First-principles data

PBE+D3 predicts that sphalerite-type CdTe has a hole effective mass (harmonic mean over directions) of 0.154 m_e. In experiments on it, the hole mass is 0.72 mₑ (of the heavy hole).

DFT-PBEsol gives AlBPSb [P3m1] (at 6 gigapascals) a lowest zone-centre optic mode frequency (negative when imaginary) of 72.43 1/cm, a mean κ_lat (T = 300 K) of 76.81 W/mK, a κ_L perpendicular to c at 300 K of 89.88 W/mK, a c-axis lattice thermal conductivity at 300 K of 50.68 W/mK and a directionally averaged lattice thermal conductivity at 300 K without isotope scattering of 79.56 W/mK.

r2SCAN+D3(BJ) predicts that a sheet of alpha-SnO [P4/nmm] (3 layers) has a cleavage energy of 0.50 J/m2.

DFT-r2SCAN gives Ti3Nd2O9 [C2/m] (remark: without LO-TO splitting) an ω_max(Γ) of 885 1/cm.

DFT-r2SCAN gives LiTiPd2 [P4/mmm] a bandwidth of hyperbolic dispersion of 0.00 eV, a C*_ab of 5, a lightness in CIE L*a*b* colour space of 75, a CIE a* of 2, a b* of 4 and a minimum plasma energy over polarizations of 4.02 eV.

DFT-PBEsol predicts that InAl2N3 [P-3m1] (with the lattice vectors of Sc2InN3) has a lowest zone-centre optic mode frequency (negative when imaginary) of -107.6 1/cm.

DFT-r2SCAN gives Ir3Y2Li [P63/mmc] a crystal density of 12.11 g/cm³, a cohesive energy E_c of 5.88 eV per atom and a density of states at the Fermi level of 0.643 per eV per atom.

DFT-PBEsol predicts that CaCd2P2 [P-3m1] (remark: without LO-TO splitting) has an ω_max(Γ) of 253 1/cm.

PET-MAD, harmonic (on a structure that the potential relaxed and DFT didn't) predicts that Tl4PtRbTe2 [P4/mmm] (element: Rb) has a lowest Γ-point optical phonon frequency from a machine-learned potential (negative if imaginary) of 26 1/cm, a highest Γ-point phonon frequency without LO-TO splitting (machine-learning potential) of 128 1/cm, a phonon ω_min over cell-doubling q (ML potential, < 0 if imaginary) of 9 1/cm, a wavenumber of the largest imaginary mode from a machine-learned force field (written as negative, 0 if absent) of 0 1/cm, an upper limit of the phonon spectrum predicted by an ML potential of 128 1/cm and an average phonon frequency from a machine-learning interatomic potential of 68 1/cm.

DFT-HSE06 gives RbAuCl3 [C2/m] a theoretical band gap of 2.27 eV.

r2SCAN+rVV10 predicts that K5Sb3 [Cmcm] has a crystal density of 2.95 g/cm³ and a cohesive energy E_c of 2.17 eV per atom.

rev-vdW-DF2 predicts that GeBr4 [I-43m] has a formation energy per atom of -0.53 eV per atom.

PBEsol+DMFT at 600 K, paramagnetic predicts that FeBa2SbO6 [Cmmm] (double counting: following, kelvin: 600) has a gap in the paramagnetic DMFT spectral function of 1.0 eV, a maximum persistent local magnetic moment along one axis in the paramagnetic state (DMFT) of 4.7 Bohr magnetons and a largest single-axis instantaneous local moment from dynamical mean-field theory of 4.71 Bohr magnetons.

DFT-PBEsol predicts that WO3 [P4/nmm] (remark: doubtful: it includes the strain energy of another functional's geometry) has a formation energy per atom of -2.19 eV per atom. In experiments on WO3 (P21/c), the formation enthalpy is -842.9 kJ/mol.

r2SCAN+U+rVV10 predicts that MnKI3 [Pnma] has a largest atom-resolved magnetic moment of 4.61 Bohr magnetons, a magnetization of 0.00 T and an energetic preference for ferromagnetism over the lowest-lying alternative ordering of -19 meV per magnetic atom.

DFT-PBEsol gives TaNaAs2 [R-3m] (remark: doubtful: it relaxed to a cell whose proportions differ from the given one's by over 8%) a density of states within about 0.2 eV of the Fermi energy of 0.448 states/eV per atom and a mean Fermi velocity ⟨v_F⟩ of 3.950 10⁵ m/s.

SCAN predicts that a (110) film of GaSb (roughly 11 Å in thickness, outermost Sb sites occupied by Bi) has an ionisation energy of 4.31 eV.

r2SCAN+rVV10 predicts that antiperovskite MgCNi3 has a density of states within about 0.2 eV of the Fermi energy of 0.844 states/eV per atom, an isotropically averaged Drude plasma energy of 3.467 eV and a direction-averaged resistivity scaling figure of merit (ρ_0λ) of 10.91 10⁻¹⁶ Ω m². Experiment gives it a plasma energy of 2.11 eV (polycrystal, 300 K, Drude-Lorentz fit to infrared conductivity).

DFT-PBEsol predicts that In4As3N [P-43m] has a crystal density of 5.918 g/cm³, a mean nearest-neighbour (NN) spacing of 2.386 angstrom, a cell parameter a of 5.808 angstrom and a ⟨d⟩ from the N site to its 4 NNs of 2.248 angstrom.

DFT-r2SCAN predicts that UBe4N4 [I4/m] has a theoretical band gap of 0.47 eV.

DFT-r2SCAN gives MnKF4 [C2/c] an average volume per atom of 14.8 A^3/atom. Experimentally, MnKF4 (P21/c) has a volume of 14.23 Å³/atom (diffraction).

GFN1-xTB (tight binding) gives ordered Sn0.125Si0.875 [P-43m] (-0.5% (001) biaxial strain) an average volume per atom of 22.9 A^3/atom.

SevenNet-l3i5 (machine-learned potential) gives rock-salt InP [Fm-3m] an average volume per atom of 21.3 A^3/atom. Experimentally, InP (F-43m) has a volume of 25.27 Å³/atom (diffraction).

DFT-PBEsol predicts that Lu [P63/mmc] has a density of states within about 0.2 eV of the Fermi energy of 1.577 states/eV per atom, a mean Fermi velocity ⟨v_F⟩ of 3.353 10⁵ m/s, an isotropically averaged Drude plasma energy of 4.405 eV, an unscreened plasma energy in the basal plane of 3.732 eV, a c-axis Drude plasma frequency of 5.508 eV and a direction-averaged resistivity scaling figure of merit (ρ_0λ) of 9.396 10⁻¹⁶ Ω m².